lithium tetrafluoroborate (space group Cmcm, orthorhombic) by PBE0 -> volume per atom 11 A^3/atom [observed: LiBF4 (P3121): volume 12.67 Å³/atom (200 K, diffraction)]
Cs4PbSe3 (space group Amm2, orthorhombic) by PBE -> E_form -0.9 eV per atom